Computed values

Compound, Symmetry, Method, Result, measured
rhombohedral As2 Na1 Sn2, R-3m, r2SCAN+rVV10, energy above hull 0.0 meV/atom; cohesive energy 3.16 eV/atom; states at Fermi level 0.30 per eV per atom; unenhanced Sommerfeld coefficient 3.60 mJ/(mol K²); density 5.35 g/cm³; formation energy with spin-orbit coupling -0.322 eV/atom, "Sommerfeld coefficient = 3.97 mJ/(mol K²) (by relaxation calorimetry, on single crystals)"
ZrTiSn, I4/mmm, DFT (r2SCAN), energy above hull 6 meV/atom; cohesive energy 5.07 eV/atom; states at Fermi level 0.53 per eV per atom; unenhanced Sommerfeld coefficient 3.72 mJ/(mol K²); density 6.76 g/cm³; formation energy with spin-orbit coupling -0.528 eV/atom, -
tetragonal Fe2 Mn1 P1, I-4, DFT (r2SCAN), energy above hull 109 meV/atom; cohesive energy 4.28 eV/atom; states at Fermi level 0.46 per eV per atom; unenhanced Sommerfeld coefficient 4.28 mJ/(mol K²); density 6.96 g/cm³, -
rhombohedral Ir3 Ni1 Sb12, R-3, r2SCAN+rVV10, energy above hull 27 meV/atom; cohesive energy 4.13 eV/atom; states at Fermi level 0.28 per eV per atom; unenhanced Sommerfeld coefficient 10.4 mJ/(mol K²); density 8.74 g/cm³; formation energy with spin-orbit coupling -0.293 eV/atom, -
cubic Cr1 Ga1 Mn1 Mo1, F-43m, DFT (r2SCAN), energy above hull 176 meV/atom; cohesive energy 3.77 eV/atom; states at Fermi level 0.87 per eV per atom; unenhanced Sommerfeld coefficient 8.24 mJ/(mol K²); density 7.84 g/cm³, -
rhombohedral Cu3 Pt2, R-3m, DFT (r2SCAN), energy above hull 33 meV/atom; cohesive energy 4.75 eV/atom; states at Fermi level 0.36 per eV per atom; unenhanced Sommerfeld coefficient 4.30 mJ/(mol K²); density 14.55 g/cm³; formation energy with spin-orbit coupling -0.133 eV/atom, -
monoclinic Al3 Ga1 Ir2 Sc2, Cm, DFT (r2SCAN), energy above hull 84 meV/atom; cohesive energy 5.37 eV/atom; states at Fermi level 0.55 per eV per atom; unenhanced Sommerfeld coefficient 10.48 mJ/(mol K²); density 7.59 g/cm³; formation energy with spin-orbit coupling -0.876 eV/atom, -
monoclinic Ni8 Pd1 Pt6, C2/m, DFT (r2SCAN), energy above hull 33 meV/atom; cohesive energy 5.11 eV/atom; states at Fermi level 0.90 per eV per atom; unenhanced Sommerfeld coefficient 31.8 mJ/(mol K²); density 14.89 g/cm³; formation energy with spin-orbit coupling -0.075 eV/atom, -
tetragonal Ga5 Pt1 Sc1, P4/mmm, DFT (r2SCAN), energy above hull 26 meV/atom; cohesive energy 3.97 eV/atom; states at Fermi level 0.33 per eV per atom; unenhanced Sommerfeld coefficient 5.39 mJ/(mol K²); density 8.09 g/cm³; formation energy with spin-orbit coupling -0.549 eV/atom, -
Mo2Cr3Fe, R-3m, DFT (r2SCAN), energy above hull 261 meV/atom; cohesive energy 4.14 eV/atom; states at Fermi level 1.05 per eV per atom; unenhanced Sommerfeld coefficient 14.82 mJ/(mol K²); density 8.69 g/cm³, -
rhombohedral P1 Sc8 Se3 Te4, R-3m, DFT (r2SCAN), energy above hull 36 meV/atom; cohesive energy 4.84 eV/atom; states at Fermi level 0.51 per eV per atom; unenhanced Sommerfeld coefficient 19.2 mJ/(mol K²); density 5.21 g/cm³; formation energy with spin-orbit coupling -1.571 eV/atom, -
tetragonal Mg1 Zr1, P4/nmm, DFT (r2SCAN), energy above hull 0.0 meV/atom; cohesive energy 3.72 eV/atom; states at Fermi level 0.59 per eV per atom; unenhanced Sommerfeld coefficient 2.78 mJ/(mol K²); density 4.17 g/cm³, -
monoclinic Cu1 Mg2 Sn1, P2_1/m, DFT (r2SCAN), energy above hull 114 meV/atom; cohesive energy 2.74 eV/atom; states at Fermi level 0.27 per eV per atom; unenhanced Sommerfeld coefficient 2.60 mJ/(mol K²); density 4.90 g/cm³; formation energy with spin-orbit coupling -0.096 eV/atom, -
tetragonal Fe1 Mo1 Pt1 Rh1, I-4m2, DFT (r2SCAN), energy above hull 43 meV/atom; cohesive energy 5.60 eV/atom; states at Fermi level 0.53 per eV per atom; unenhanced Sommerfeld coefficient 4.96 mJ/(mol K²); density 13.22 g/cm³; formation energy with spin-orbit coupling -0.246 eV/atom, -
NaOs2O2Br6, Immm, r2SCAN+rVV10, energy above hull 0.0 meV/atom; cohesive energy 3.76 eV/atom; states at Fermi level 0.54 per eV per atom; unenhanced Sommerfeld coefficient 14.0 mJ/(mol K²); density 6.05 g/cm³; formation energy with spin-orbit coupling -0.779 eV/atom, -
tetragonal Mg3 Rh1 Y4, P4/mmm, DFT (r2SCAN), energy above hull 34 meV/atom; cohesive energy 3.67 eV/atom; states at Fermi level 0.78 per eV per atom; unenhanced Sommerfeld coefficient 14.80 mJ/(mol K²); density 4.32 g/cm³, -